Compound, Space group, observed, Theory, Average volume per atom [Å³ per atom]
hexagonal KZnAs, P-6m2, KZnAs (P63/mmc): volume = 26.43 Å³/atom (diffraction), PET-MAD-S 1.6 (machine-learned potential), 26.3